With HISS, we obtain for Sr2AuIn3 in Cm a near-Fermi-level density of states (DOS, window half-width ≈ 0.2 eV) of 0.360 states/eV per atom.
Calculations on Cu3GaS6 in Cmmm with LDA yield a near-Fermi-level density of states (DOS, window half-width ≈ 0.2 eV) of 0.584 states/eV per atom.
Calculations on AgSn2Sb in R-3m with LDA yield a near-Fermi-level density of states (DOS, window half-width ≈ 0.2 eV) of 0.430 states/eV per atom and a mean carrier speed at the Fermi energy of 9.454 10⁵ m/s.
With LDA, we obtain for the (110) Zr2TaFe surface in P4mm (t_film = 10.9 Å) a near-Fermi-level density of states (DOS, window half-width ≈ 0.2 eV) of 1.069 states/eV per atom, a spin polarization P close to the Fermi level of -5.63 % and a largest local spin magnetic moment μ_spin of 0.706 μ_B.
Calculations on trichromium silicide (Cr3Si) in Pm-3n (-3.6% biaxial (110) strain at constant perpendicular cell length) with HSE yield a near-Fermi-level density of states (DOS, window half-width ≈ 0.2 eV) of 0.456 states/eV per atom, an elastic strain energy of 66.89 meV per atom and an average in-plane stress (tensile positive) of -29.56 GPa.
Calculations on 1T-zirconium ditelluride (uniaxial ε_[11-20] = +2%, ε_⊥ = 0) with rev-vdW-DF2 yield a near-Fermi-level density of states (DOS, window half-width ≈ 0.2 eV) of 0.320 states/eV per atom, a mean carrier speed at the Fermi energy of 4.444 10⁵ m/s, an elastic strain energy of 2.482 meV per atom and a uniaxial stress (tension positive) of 1.418 GPa.
With GGA-PBEsol, we obtain for Zr2NiRu in Pmc21 a near-Fermi-level density of states (DOS, window half-width ≈ 0.2 eV) of 0.577 states/eV per atom.
Calculations on the (010) surface of Ti3Sn in Cmcm (5.2 Å film) with HSE yield a near-Fermi-level density of states (DOS, window half-width ≈ 0.2 eV) of 1.140 states/eV per atom.
Calculations on the (010) CaYCu2Ga4 surface in Amm2 (t_film = 10.6 Å) with LDA yield a near-Fermi-level density of states (DOS, window half-width ≈ 0.2 eV) of 0.445 states/eV per atom.
With HSE03, we obtain for La3ScPt4 in P4/mmm (on the lattice of Ca3ScPt4) (remark: doubtful) a near-Fermi-level density of states (DOS, window half-width ≈ 0.2 eV) of 0.614 states/eV per atom.
With HSE, we obtain for CaNiAsN in P4/nmm a near-Fermi-level density of states (DOS, window half-width ≈ 0.2 eV) of 0.324 states/eV per atom, a C11 of 165.3 GPa, a C12 of 78.77 GPa, a C13 of 75.97 GPa, a C33 of 248.7 GPa and a C44 of 71.94 GPa.
With r²SCAN-L, we obtain for HfV3C4 in Pm-3m a near-Fermi-level density of states (DOS, window half-width ≈ 0.2 eV) of 0.571 states/eV per atom.
With r²SCAN, we obtain for ZrMo2C in Cmmm a near-Fermi-level density of states (DOS, window half-width ≈ 0.2 eV) of 0.747 states/eV per atom, a mean carrier speed at the Fermi energy of 3.391 10⁵ m/s, a direction-averaged ω_p of 4.584 eV and a mean ρ_0 × λ over crystal directions of 10.10 10⁻¹⁶ Ω m².
With SCAN+rVV10, we obtain for CoIr3 in Pm-3m (+2.4% biaxial strain in the (001) plane) a near-Fermi-level density of states (DOS, window half-width ≈ 0.2 eV) of 1.308 states/eV per atom, a mean carrier speed at the Fermi energy of 4.183 10⁵ m/s, an elastic strain energy of 31.18 meV per atom and an average in-plane stress (tensile positive) of 15.04 GPa.
Experiment gives FePt3 (Pm-3m) an ordered moment of 3.3 μB (Cu3Au type, for Fe, atomically ordered, neutron diffraction). With AM05, we obtain for L12 FePt3 in Pm-3m (remark: not the ground state) a near-Fermi-level density of states (DOS, window half-width ≈ 0.2 eV) of 1.227 states/eV per atom, a mean carrier speed at the Fermi energy of 2.934 10⁵ m/s, a spin polarization P close to the Fermi level of -44.45 % and a largest local spin magnetic moment μ_spin of 3.228 μ_B.
With MS-B86bl, we obtain for silver difluoride (AgF2) in Immm (+1.5% biaxial strain parallel to (010)) a near-Fermi-level density of states (DOS, window half-width ≈ 0.2 eV) of 0.462 states/eV per atom and a mean carrier speed at the Fermi energy of 2.467 10⁵ m/s.
Experiment gives BaMn2Sb2 (I4/mmm) an ordered moment of 3.83 μB (tetragonal ThCr2Si2-type, single crystal, for Mn, 6 K, single-crystal neutron diffraction). Calculations on BaMn2Sb2 in I4/mmm with MS-B86bl (remark: not the ground state) yield a near-Fermi-level density of states (DOS, window half-width ≈ 0.2 eV) of 0.739 states/eV per atom, a spin polarization P close to the Fermi level of -35.68 % and a largest local spin magnetic moment μ_spin of 3.755 μ_B.
Calculations on the (10-11) Ni2CuSn4 surface in R-3m (t_film = 3.6 Å) with r²SCAN yield a near-Fermi-level density of states (DOS, window half-width ≈ 0.2 eV) of 0.655 states/eV per atom.
With HSE, we obtain for In3AlN2As2 in R3m a near-Fermi-level density of states (DOS, window half-width ≈ 0.2 eV) of 0.078 states/eV per atom.
With LDA, we obtain for NbRu2Li in Fm-3m a near-Fermi-level density of states (DOS, window half-width ≈ 0.2 eV) of 0.814 states/eV per atom and a mean carrier speed at the Fermi energy of 3.782 10⁵ m/s.
With AM05, we obtain for MoGe in Cmcm a near-Fermi-level density of states (DOS, window half-width ≈ 0.2 eV) of 0.571 states/eV per atom and a mean carrier speed at the Fermi energy of 3.529 10⁵ m/s.
Calculations on Ga3BN3Sb in Cm (at 9 GPa) with MS2 yield a near-Fermi-level density of states (DOS, window half-width ≈ 0.2 eV) of 0.217 states/eV per atom.
Calculations on WMo2 in P-1 (pressurized to 5 GPa) with GGA-PBEsol yield a near-Fermi-level density of states (DOS, window half-width ≈ 0.2 eV) of 0.568 states/eV per atom.
With r²SCAN, we obtain for LaCrOSe2 in C2/m a near-Fermi-level density of states (DOS, window half-width ≈ 0.2 eV) of 0.072 states/eV per atom, a spin polarization P close to the Fermi level of 62.01 % and a largest local spin magnetic moment μ_spin of 3.041 μ_B.
With HISS, we obtain for Rh5Cu in P4/mmm (at 16 GPa) a near-Fermi-level density of states (DOS, window half-width ≈ 0.2 eV) of 0.671 states/eV per atom.
Calculations on MnFe2 in Fmmm with GGA-PBEsol yield a near-Fermi-level density of states (DOS, window half-width ≈ 0.2 eV) of 1.166 states/eV per atom, a mean carrier speed at the Fermi energy of 3.106 10⁵ m/s, a spin polarization P close to the Fermi level of 44.08 % and a largest local spin magnetic moment μ_spin of 2.056 μ_B.
With LDA, we obtain for Ni2In3 in P-3m1 (+0.8% uniaxial strain along [11-20]) a near-Fermi-level density of states (DOS, window half-width ≈ 0.2 eV) of 0.331 states/eV per atom, an elastic strain energy of 0.477 meV per atom and a uniaxial stress (tension positive) of 0.982 GPa.
Calculations on the (110) ScIrBi surface in F-43m (t_film = 9.0 Å) with GGA-PBEsol yield a near-Fermi-level density of states (DOS, window half-width ≈ 0.2 eV) of 0.790 states/eV per atom.
With r²SCAN, we obtain for Sc5IrIn4 in P4/mmm (+1% biaxial (001) strain at constant perpendicular cell length) a near-Fermi-level density of states (DOS, window half-width ≈ 0.2 eV) of 0.747 states/eV per atom, an elastic strain energy of 1.691 meV per atom and an average in-plane stress (tensile positive) of 1.525 GPa.
With r²SCAN, we obtain for GaB2As2Sb in Imm2 (+1% biaxial (100) strain at constant perpendicular cell length) a near-Fermi-level density of states (DOS, window half-width ≈ 0.2 eV) of 0.084 states/eV per atom, an elastic strain energy of 2.860 meV per atom and an average in-plane stress (tensile positive) of 2.481 GPa.
With HSE, we obtain for vanadium ditelluride (VTe2) in P-3m1 (cell parameters taken from SnTe2) a near-Fermi-level density of states (DOS, window half-width ≈ 0.2 eV) of 0.477 states/eV per atom, a spin polarization P close to the Fermi level of -12.32 % and a largest local spin magnetic moment μ_spin of 2.253 μ_B.
Calculations on TiRu2IrAl2 in Cmmm with optB86b-vdW yield a near-Fermi-level density of states (DOS, window half-width ≈ 0.2 eV) of 0.373 states/eV per atom.